Ra2RuF8 in #12
functional: r2SCAN
magnetic moment: 0.00 μB/atom

GdMg in P4/mmm
functional: r2SCAN
magnetic moment: 0.00 μB/atom
experimental value: GdMg (Pm-3m): net moment 2.5 μB/atom (roughly, the net moment of a canted state, at a low temperature, by magnetisation measurements)

Li2GeVO5 in P4/nmm
functional: r2SCAN+U
magnetic moment: 0.00 μB/atom

Ni$_{6}$ZnSn in P$\bar{6}$m2
functional: r2SCAN
magnetic moment: 0.00 μB/atom

Bi$_{2}$S$_{3}$ in P2$_{1}$/m
functional: r2SCAN+rVV10
magnetic moment: 0.00 μB/atom

LaCr$_{3}$ in C2/m
functional: r2SCAN
magnetic moment: 0.00 μB/atom

Mn$_{2}$Ni$_{9}$Bi in P4/mmm
functional: r2SCAN
magnetic moment: 1.01 μB/atom

Ba$_{3}$Sr in P4/mmm
functional: r2SCAN
magnetic moment: 0.04 μB/atom

PbFCl-type CaHCl
functional: r2SCAN+rVV10
magnetic moment: 0.00 μB/atom

InCrFCl$_{2}$ in P4/mmm, spins parallel
functional: HSE06
magnetic moment: 0.80 μB/atom

Ca3Ru4Ge4 in I-43m
functional: r2SCAN
magnetic moment: 0.00 μB/atom

Sc6SbS4 in Cmcm
functional: r2SCAN
magnetic moment: 0.00 μB/atom

CaB$_{2}$TeO$_{6}$ in P2$_{1}$/c
functional: r2SCAN
magnetic moment: 0.00 μB/atom

NbFeCoIr in Pmmm
functional: r2SCAN
magnetic moment: 0.69 μB/atom

Y$_{2}$TaO$_{5}$ in Immm
functional: r2SCAN
magnetic moment: 0.00 μB/atom

CsReCl$_{6}$ in R$\bar{3}$, (11$\bar{2}$0) surface, 4.7 Å film
functional: HSE12s
magnetic moment: 0.25 μB/atom

WRe6C3N in P63mc
functional: r2SCAN
magnetic moment: 0.00 μB/atom

AcHgIn in P6$_{3}$mc
functional: r2SCAN+rVV10
magnetic moment: 0.00 μB/atom

VSnS$_{2}$Se$_{2}$ in P$\bar{3}$m1, +1% biaxial strain in the (0001) plane
functional: LDA
magnetic moment: 0.17 μB/atom

SrCu$_{4}$TiO(PO$_{4}$)$_{4}$ in P42$_{1}$2
functional: r2SCAN+U
magnetic moment: 0.00 μB/atom

ZnIn$_{6}$Pb$_{4}$ in I4/mmm
functional: r2SCAN
magnetic moment: 0.00 μB/atom

Hf$_{2}$(CN$_{2}$)N$_{2}$ in P$\bar{3}$m1
functional: r2SCAN
magnetic moment: 0.00 μB/atom

SnSi$_{5}$ in P2/m
functional: r2SCAN
magnetic moment: 0.00 μB/atom

W2AlGeB2 in Amm2
functional: PBEsol
magnetic moment: 0.00 μB/atom